Calculated properties

Experiment gives YInO3 (hexagonal, P63cm) a static permittivity of 10 (298 K, impedance analysis). According to r²SCAN, YInO3 in Pnma, orthorhombic has a static k value of 35.9.
According to r2SCAN with HSE06 band edges, the Al(Mg) defect in Mg2TaN3 in C2/m, monoclinic (Wyckoff 2d, x = 0, y = 0.5, z = 0.5, most favourable chemical potentials for this defect) has a charge-state +1 formation energy (E_F at the VB maximum) of -1.04 eV and a charge-state 0 formation energy (E_F at the VB maximum) of 1.09 eV.
At the r2SCAN+rVV10 level, Ba3Ga2As4 in C2/m, monoclinic shows a real relative permittivity (n² − k²) at 633 nm of 13 and an Im(ε) at 633 nm of 7.4.
At the r²SCAN level, Ca6MgCu2 in Immm, orthorhombic shows a density of electronic states at ε_F of 0.92 per eV per atom.
According to rVV10, OsTlOCl4 in C2/m, monoclinic has a calculated band gap E_g of 0.00 eV.
According to r²SCAN, ordered CuGaSe1.5S0.5 in C2, monoclinic has an average volume per atom of 21.0 Å^3/atom.
At the r²SCAN level, BaSrCu2Ge4 in Amm2 (1 + 1 superlattice) shows an average volume per atom of 21.7 Å^3/atom.
Experimentally, AgGaO2 (Pna21) has a volume of 13.59 Å³/atom (293 K, diffraction). At the r²SCAN level, AgGaO2 in R3m shows an average volume per atom of 11.6 Å^3/atom.
At the r²SCAN level, CrRh4 in I4/m shows an imaginary dielectric function ε_2 (interband only) at 3 eV of 22 and an imaginary dielectric function ε_2 (interband only) at 5 eV of 5.0.
According to r2SCAN+rVV10, C14H26CdN2O12 in P-1 has a hole eff. mass (2° from [1−1−1]) of 8.9 mₑ and a hole eff. mass (27° from [11−1]) of 26 mₑ.
According to HSE06, CdHgSSe in Pmn21 has a cell length a of 4.269 Å, a length of lattice vector b of 7.383 Å, a length of lattice vector c of 6.962 Å, a crystal density of 6.417 g cm⁻³, an average nearest-neighbour interatomic distance of 2.577 Å and a closest atom–atom distance of 2.546 Å.
According to r2SCAN with HSE06 band edges, the Be(B) defect in hexagonal Mg3BN3 (optimal growth conditions for forming the defect) (remark: further charges may be stable) has a charge-state 0 formation energy (E_F at the VB maximum) of 1.76 eV and a charge-state -1 formation energy (E_F at the VB maximum) of 2.56 eV.
According to PET-OMat-S (machine-learned potential), Sn6GePb5 in P3m1, trigonal has a formation enthalpy of 0.16 eV/atom.
According to r²SCAN, TiFe2Pd9 in P4/mmm has a plasma energy of 3.65 eV, a Fermi-surface rms average of v_F of 4.34 ×10⁵ m/s, a ρλ of 19.1 ×10⁻¹⁶ Ω m², a smallest intraband plasma frequency of 2.72 eV, an ω_p,max of 4.04 eV and a figure of merit ρλ along the optimal transport axis of 16.1 ×10⁻¹⁶ Ω m².
According to r2SCAN+U+rVV10, CoSnWO6 in P-1 has a crystal density of 7.49 g cm⁻³.
According to r2SCAN with HSE06 band edges, V3Si on Ga2AsP(110) (remark: this method failed a lab check: a barrier's change between two contacts on one III–V crystal; this method failed a lab check: a barrier's change between two nitrides or other such compounds on Si or Ge) has an n-type Schottky barrier of 1.08 eV and a p-type Schottky barrier of 0.72 eV.